DFT results

Task: estimate the HSE06 result for edgarbaileyite (Hg6Si2O7).
Answer: calculated least direct gap 2.76 eV

Task: estimate the r²SCAN+rVV10 result for YIrC in P42/mmc.
Answer: spin polarisation of the current, negative for the minority spin 0.0 %, root-mean-square Fermi velocity 6.09 10⁵ m/s, lowest plasma frequency of any direction 3.04 eV, resistivity times mean free path 13.8 10⁻¹⁶ Ω m², resistivity times mean free path, along the best axis 11.6 10⁻¹⁶ Ω m² and resistivity times mean free path, along the worst axis 22.3 10⁻¹⁶ Ω m²

Q: What does r²SCAN give for K3TmV2O8 in P-3m1 (remark: 4f moments left out)?
A: The magnetic moment is 0.00 μB/atom.

Q: What does r²SCAN+rVV10 give for thorium diarsenide in I4/mmm?
A: The formation energy is -1.21 eV/atom.

Q: What does PBE give for Ge substituting for Al (site 2 of 3) in Be2Al3GaO8 in Pm (1 in 9)?
A: The substitution energy is 5.55 eV.

Q: What does r²SCAN give for HfNbMo4 in P4mm?
A: The formation energy is -0.07 eV/atom.

Task: estimate the PET-OMAD-S+D3(BJ) (machine-learned potential) result for CdSnBr6 in R3.
Answer: bulk modulus 17 GPa

Task: estimate the PET-OMAD-S (machine-learned potential) result for L11 silver antimony ditelluride.
Answer: bulk modulus 54 GPa
In the lab, AgSbTe2 (Fm-3m) shows a bulk modulus of 45 GPa.

Q: What does HSE06 give for Ra2MnIF5 in Immm?
A: The calculated band gap is 5.31 eV.

Task: estimate the MACE-MPA-0 (machine-learned potential) result for HfSiC2 in R3m (remark: without LO-TO splitting).
Answer: highest zone-center phonon 633 cm-1

Q: What does r²SCAN+D4 give for MoSeS in P3m1?
A: The calculated band gap is 0.23 eV.
In experiments on MoSeS (P3m1), the optical gap is 1.68 eV (film, 1 layer, photoluminescence).

Q: What does r²SCAN give for LuMnGa in Amm2?
A: The density is 8.57 g/cm³, the cohesive energy is 3.95 eV/atom and the states at Fermi level is 0.37 per eV per atom.